ZnSiN$_{2}$ (space group R3m), (0001) in-plane biaxial strain of -4.5% / revPBE+D3(BJ) / V/N 9.7 Å³/atom
Sc2O3 (space group P-3m1) / rigid-ion Morse (force field) / V/N 11.7 Å³/atom; vs measured: Sc2O3 (Ia-3): volume 11.89 Å³/atom (296 K, diffraction)
fluorite-type CoSi$_{2}$, uniaxial [001] strain of -3% / DFT-r2SCAN / V/N 12.4 Å³/atom; vs measured: unstrained CoSi2 (Fm-3m): volume 12.87 Å³/atom (diffraction)
TaNbC (space group P$\bar{3}$m1) / PET-OMat-S (machine-learned potential) / V/N 14.1 Å³/atom